CuS2C2N2 (space group P-1) by r²SCAN+rVV10 (remark: without LO-TO splitting) -> top zone-centre optical mode 2159 cm⁻¹
CdTcO4Cl (space group C2/m) by r²SCAN (remark: has imaginary modes) -> most negative phonon frequency -35 cm⁻¹, max. phonon frequency 989 cm⁻¹, ω_LO,max at Γ 989 cm⁻¹
In4GaP5 (space group I-4) by HSE06 -> computed lowest direct band-gap energy E_dir 1.585 eV; vs observed: Ga0.2In0.8P (alloy, F-43m): band gap 1.54 eV (single crystal, 300 K, direct, absorption)
AuPd4B (space group C2/c) by r²SCAN -> stiffness coefficient c44 52.3 GPa, stiffness coefficient c55 57.3 GPa, stiffness coefficient c66 48.6 GPa, stiffness coefficient c15 2.9 GPa, stiffness coefficient c25 6.7 GPa, stiffness coefficient c35 9.7 GPa
Zn2Ta (space group Fd-3m), (210)-oriented surface by r²SCAN+rVV10 -> vacuum work function 4.37 eV
SiBiTe3, Sn on the Bi site in a sheet, 16.7% Sn by sX-LDA -> computed maximum gap around the Fermi energy 0.875 eV, net spin magnetisation per cell 1 μB, highest spin magnetic moment among all atomic sites 0.192 μB
V-phase Ni4Nb4Si7 by r²SCAN -> rms atomic displacement of niobium per Cartesian direction at 0 K 0.033 Å, rms atomic displacement of nickel per Cartesian direction at 0 K 0.039 Å, rms atomic displacement of silicon per Cartesian direction at 0 K 0.046 Å
BiPd6Ba2P (space group Pmmn) by r²SCAN -> first-neighbor distance r(Pd–P) 2.27 Å, first-neighbor distance r(Pd–Bi) 2.74 Å, first-neighbor distance r(Ba–Pd) 3.26 Å
PtNiBi2O8 (space group P2/m) by r²SCAN+U -> density 9.13 g/cm^3
C20H11ClN2O2 (space group P-1) by r²SCAN+rVV10 -> energy above the convex hull 279 meV per atom, cohesion energy 5.52 eV/atom, density 1.58 g/cm^3
AuNb7 (space group P4/mmm) by r²SCAN -> volume-normalised absorption cross-section of a small spherical particle in water over 400–700 nm 13 μm²/μm³, volume-normalised absorption cross-section of a small spherical particle in water over 700–1350 nm 3.3 μm²/μm³
3R-TaSe2 (space group R3m) by vdW-DF-cx -> average DOS within approximately ±0.2 eV of the Fermi level 0.817 states/eV per atom, mean Fermi speed 2.643 10⁵ m/s
GaPt3Na2 (space group R-3m) by r²SCAN -> DOS at E_F with SOC 0.37 per eV per atom
MoPt2-type Pt2V (space group Immm) by PET-OMATPES (a learned potential that was trained on r²SCAN), at its own relaxed structure and not DFT's -> enthalpy of formation -0.60 eV/atom; vs observed: formation enthalpy -111.6 kJ/mol (direct synthesis calorimetry at 1473 K)
Te63Ge21Si16 glass by r²SCAN+D3 (remark: a learned potential made the glass) -> computed bandgap energy with band tails omitted 1.015 eV
tetragonal GeO2, vacancy on the Ge sublattice by r²SCAN (remark: the host may rearrange around v_Ge(-1); v_Ge can rearrange into a lower defect) -> (-/2-) charge transition level above the VBM 0.58 eV
BiMg2KSe (space group P2_1/c) by HSE06 -> computed lowest direct bandgap 1.36 eV
MnMg3S4 (space group P2/c), at 600 K by r²SCAN -> κ_L ∥ a (within one 100 nm grain) 2.1 W/(m K), intragranular κ_lat along the b axis (grain size 100 nm) 2.1 W/(m K), lattice thermal conductivity along the c axis within a single 100 nm grain 2.2 W/(m K)
AgMg2O6I (space group R3), R3 order with 88% unlike pairs by r²SCAN -> hole effective mass (harmonic mean over directions) 2.930 m_e, energy per atom referenced to the R3-ordered phase with 100% unlike pairs 12.94 meV per atom
In3MgY2 (space group Fmmm) by r²SCAN -> shear modulus μ 42.1 GPa, Young's modulus (Y) 103 GPa, transverse contraction ratio 0.22, density 6.04 g/cm^3, bulk modulus −V(∂P/∂V) 61.2 GPa, elastic anisotropy (universal index) 0.12
MgSr2AsP (space group Cmc2_1), electrons as charge carriers by r²SCAN+SOC -> Seebeck coefficient α for a doping density of 1e+18/cm³ at 600 K -508 μV K⁻¹, Seebeck coefficient α for a doping density of 1e+19/cm³ at 600 K -313 μV K⁻¹, Seebeck coefficient α for a doping density of 1e+20/cm³ at 600 K -147 μV K⁻¹, Seebeck coefficient α for a doping density of 1e+21/cm³ at 600 K -69 μV K⁻¹
MnGdFrSe3 (space group Cmcm) by HSE06 -> computed lowest direct bandgap 2.98 eV, bandgap calculated with spin–orbit coupling (SOC) 2.92 eV
Na2MgF4 (space group Pbam) by r²SCAN -> energy above the convex hull 12 meV per atom, cohesion energy 4.39 eV/atom, density 2.97 g/cm^3
ordered K1.5Na0.5HfS3 (space group C2/m) by r²SCAN -> electron band mass 1.10 m_e